Calculated properties

NO3Br in P212121 by HSE → calculated min. direct gap 3.69 eV
GeVTe6 in C2/m by HSE → calculated min. direct gap 0.64 eV, calculated SOC-corrected band gap 0.32 eV
SnInCuS4 thiospinel in Imma by HSE → calculated min. direct gap 1.50 eV, calculated SOC-corrected band gap 1.31 eV, calculated SOC-corrected minimum direct gap 1.49 eV [experiment: SnInCuS4 (I-4): band gap = 1.4 eV (nanostructure, UV-vis absorption); SnInCuS4 (alloy, Fd-3m): band gap = 1.52 eV (UV-vis-NIR spectroscopy)]
zinc-blende BeSe by r²SCAN → calculated min. direct gap 5.04 eV [experiment: smallest direct gap = 5.5 eV (zincblende, direct gap at zone centre)]
PuSrLi2Br8 in P-1 by r²SCAN+rVV10 → calculated min. direct gap 0.92 eV, calculated SOC-corrected band gap 0.86 eV
Sm2GeB2O8 in Pbcn by r²SCAN (remark: 4f levels left out) → calculated min. direct gap 5.50 eV
MnEuRbO3 in Cmcm by HSE → calculated min. direct gap 1.74 eV
Sr6As2PI3 in C2/m by HSE → calculated min. direct gap 2.30 eV, calculated SOC-corrected band gap 2.07 eV, calculated SOC-corrected minimum direct gap 2.28 eV
Nd7S6Cl9 in P2/c by HSE (remark: 4f levels left out) → calculated min. direct gap 2.99 eV
RbC3O3 in C2/m by HSE → calculated min. direct gap 1.56 eV, calculated SOC-corrected band gap 1.56 eV
CrMgLuS4 in Imma by HSE → calculated min. direct gap 2.59 eV
AlAuLa2Te5 in Cmc21 by HSE → calculated min. direct gap 0.90 eV, calculated SOC-corrected band gap 0.72 eV, calculated SOC-corrected minimum direct gap 0.72 eV
cubic double perovskite WZnBa2O6 by GW (G0W0@r²SCAN) → calculated min. direct gap 4.87 eV, QP weight at the VBM 0.75, quasiparticle renormalization factor Z at the CBM 0.80, calculated SOC-corrected band gap 4.78 eV, calculated SOC-corrected minimum direct gap 4.84 eV
(NH4)2HPO3·H2O in P21/c by r²SCAN+rVV10 → calculated min. direct gap 6.02 eV
Be3As2 in I-42d by HSE → calculated min. direct gap 1.11 eV
PaHgTl2Br6 in P1 by HSE → calculated min. direct gap 3.03 eV
TiFr4Se4 in I-42m by HSE → calculated min. direct gap 3.08 eV, calculated SOC-corrected band gap 2.95 eV, calculated SOC-corrected minimum direct gap 2.95 eV
CaSeO3 in P21/m by HSE → calculated min. direct gap 4.81 eV, calculated SOC-corrected band gap 4.81 eV
Li5Fe5Cr2O12 in C2 by HSE → calculated min. direct gap 0.85 eV
PbAs2I8 in P-1 by r²SCAN+rVV10 → calculated min. direct gap 1.73 eV, calculated SOC-corrected band gap 1.47 eV
Rb3Hg2Cl2F5 in I4/mmm by HSE → calculated min. direct gap 4.08 eV, calculated SOC-corrected band gap 2.92 eV, calculated SOC-corrected minimum direct gap 4.01 eV
AgCaP3O9 in P-1 by HSE → calculated min. direct gap 5.21 eV, calculated SOC-corrected band gap 5.00 eV
PuNa2F8 in I4/mmm by r²SCAN → calculated min. direct gap 0.76 eV
AlMnGeO5 in Pnnm by HSE → calculated min. direct gap 3.92 eV